{"formula": "Bi4Te3Se3", "sg": "R3m", "case": "(11-20) surface", "xc": "r2SCAN+rVV10", "surface energy [J/m^2]": 0.6}
{"formula": "Ca5InSn4", "sg": "P4/mmm", "xc": "r²SCAN", "wavelength of the dip in R(λ) [nm]": 480, "R_min at the reflectivity dip [%]": 40}
{"formula": "Ca2RhIr2", "sg": "Immm", "xc": "r²SCAN", "mean Bader effective charge Q_B of Ca [e]": 1.38, "mean Bader effective charge Q_B of Rh [e]": -0.68, "mean Bader effective charge Q_B of Ir [e]": -1.04}
{"formula": "Rb2TiSeS2", "sg": "Cmcm", "xc": "r2SCAN+rVV10", "mean Bader effective charge Q_B of Rb [e]": 0.82, "mean Bader effective charge Q_B of Ti [e]": 1.80, "mean Bader effective charge Q_B of Se [e]": -1.13, "mean Bader effective charge Q_B of S [e]": -1.15}
{"formula": "ZrHf2S", "sg": "Cmcm", "xc": "r2SCAN+SOC", "electronic density of states near the Fermi level (within about 0.4 eV) [states/eV per atom]": 0.563}
{"formula": "NdPO4", "sg": "P21/c", "xc": "rev-vdW-DF2", "ΔE_f [eV atom⁻¹]": -3.1, "experiment": "formation enthalpy = -1965 kJ/mol (monazite, powder, 298.15 K, high temperature drop solution calorimetry)"}
{"formula": "NaYS2", "sg": "R-3m", "case": "at 300 K", "xc": "r²SCAN", "50% thermal conductivity accumulation frequency at 100 nm grain size [cm⁻¹]": 93, "90% thermal conductivity accumulation frequency at 100 nm grain size [cm⁻¹]": 185}
{"formula": "CaZnSi", "sg": "P63/mmc", "xc": "r²SCAN", "imaginary dielectric function ε_2 (interband only) at 0.5 eV": 15, "imaginary dielectric function ε_2 (interband only) at 0.75 eV": 16, "imaginary dielectric function ε_2 (interband only) at 1 eV": 11, "imaginary dielectric function ε_2 (interband only) at 1.25 eV": 6.3, "imaginary dielectric function ε_2 (interband only) at 1.5 eV": 8.1, "imaginary dielectric function ε_2 (interband only) at 2 eV": 24}
{"formula": "Mg4Ag5Au", "sg": "C2/m", "xc": "r²SCAN", "ΔE_f [eV atom⁻¹]": -0.2}
{"formula": "ZnIr2S4 (001) surface", "sg": "C2/m", "xc": "r²SCAN", "surface energy [J/m^2]": 0.5}
{"formula": "C18H10Cl2Bi2", "sg": "P21/c", "xc": "rVV10", "mean atomic volume [Å³ per atom]": 13}
{"formula": "I4/mmm Hf3Te2(001)/P-3c1 Mg4Nb2O9(0001)", "xc": "r2SCAN+rVV10", "remark": "this method failed a lab check: work of separation", "work of separation (WoS) [J/m^2]": 0.405}
{"formula": "GePtS3Se", "sg": "Pm", "xc": "SCAN+rVV10", "ΔE_f [eV atom⁻¹]": -0.5}
{"formula": "Sr4Hf3O10", "sg": "Cmce", "xc": "r2SCANh", "theoretical band gap E_g [eV]": 5.3}
{"formula": "TiC10", "sg": "Cmmm", "xc": "r²SCAN", "net spin moment [μB/atom]": 0.0}
{"formula": "AuGa", "sg": "P-6m2", "xc": "HSE", "electronic density of states near the Fermi level (within about 0.2 eV) [states/eV per atom]": 0.233, "Fermi-surface average of v_F [10⁵ m/s]": 13.79}
{"formula": "Ca7NbSi2N9", "sg": "P21/m", "xc": "r²SCAN", "modulus of rigidity (G) [GPa]": 66.6, "Young's modulus of elasticity [GPa]": 166, "Poisson's ratio": 0.24, "density ρ [g cm⁻³]": 3.46, "bulk modulus [GPa]": 107, "universal anisotropy": 0.34}
{"formula": "I-42d CuInSe2(101)/I-42d CuInS2(101) heterojunction, fit 2", "xc": "r2SCAN+rVV10 with HSE06 band edges", "remark": "not checked against measurements", "VBO (film − the substrate) [eV]": 0.26, "CBO (film − the substrate) [eV]": -0.19, "experiment": "the interface of CuInS2 with CuInSe2 (chalcopyrite): valence band offset = 0.87 eV (in size, XPS)"}
{"formula": "MnCu2Sn", "sg": "I4/mmm", "xc": "r²SCAN", "remark": "not the ground state", "theoretical band gap E_g [eV]": 0.0}
{"formula": "amorphous O0.6Sr0.2Ti0.2", "case": "missing Sr atom, mean over sites", "xc": "HSE", "remark": "this method missed its lab check; a learned potential made the glass; only 2 of 6 sites gave a value", "vertical charge transition level above the VBM, charge -2 to -1 [eV]": 0.19, "vertical trap depth below the conduction band edge for q = -2 → -1 [eV]": 4.61}
{"formula": "Pt2AgZn", "sg": "R-3m", "xc": "r²SCAN", "platinum 5d density of states at the Fermi energy per eV per platinum atom": 0.56, "silver 4d density of states at the Fermi energy per eV per silver atom": 0.042, "zinc 3d density of states at the Fermi energy per eV per zinc atom": 0.008}
{"formula": "zircon-type yttrium arsenate", "xc": "HSE", "ΔE_f [eV atom⁻¹]": -2.5}
{"formula": "P-3m1 MgCl2(0001)/F-43m InAs(100), fit 3", "xc": "r2SCAN+rVV10", "work of separation (WoS) [J/m^2]": 0.185, "closest atomic contact across the interface [Å]": 3.31, "dipole-induced potential shift at the interface [eV]": -0.202}
{"formula": "SrSe3", "sg": "P-421m", "xc": "r2SCAN+rVV10 shifted to the HSE06 gap", "n(0)": 2.84, "electronic part of the relative permittivity (ε_el)": 8.09, "n(589 nm)": 3.28, "zero-frequency electronic birefringence Δn(0)": 0.078, "birefringence Δn at 589 nm": 0.177, "photon energy at which the direct absorption coefficient reaches 1 μm⁻¹ [eV]": 2.15}
{"formula": "Ca3Zn2Al4", "sg": "C2/m", "xc": "r²SCAN", "ρλ product along the least favorable axis [×10⁻¹⁶ Ω m²]": 37.1}
{"formula": "BaSrZn2O2Te2", "sg": "P3m1", "xc": "r²SCAN", "occupation n_5p per Ba atom": 5.9, "DOS-weighted average of E − E_VBM over occupied Ba 5p states [eV]": -11.92, "occupation n_3d per Zn atom": 10, "DOS-weighted average of E − E_VBM over occupied Zn 3d states [eV]": -6.38, "occupation n_2p per O atom": 5.4, "DOS-weighted average of E − E_VBM over occupied O 2p states [eV]": -2.15}
{"formula": "Rb4As3", "sg": "Cmcm", "xc": "r2SCAN+rVV10 shifted to the HSE06 gap", "refractive index for 589 nm light polarised parallel to the a-axis": 1.86, "b-axis refractive index at 589 nm": 2.65, "refractive index at 589 nm for light polarized along c": 1.86}
{"formula": "ruthenium(VIII) oxide (RuO4)", "sg": "C2/c", "case": "-1% biaxial strain in the (001) plane", "xc": "GW (G₀W₀@PBEsol)", "theoretical band gap E_g [eV]": 4.7}
{"formula": "W(110) in contact with AlN(11−20)", "xc": "r2SCAN+rVV10", "vertical distance across the interface [Å]": 2.03}
{"formula": "amorphous As7In16Se77", "xc": "r2SCAN+rVV10", "remark": "a learned potential made the glass; this method failed its lab check; its conductivities tend to be low", "κ_AF at 600 K [W/mK]": 0.154}
{"formula": "C10H10CuN6O6", "sg": "P-1", "xc": "r2SCAN+rVV10 and HSE06", "static relative permittivity": 4}
{"formula": "BaSr2Bi2", "sg": "P-3m1", "xc": "PBEsol+D3", "remark": "doubtful: it relaxed to a cell whose proportions differ from the given one's by over 8%; without LO-TO splitting", "ω_max(Γ) [cm⁻¹]": 125}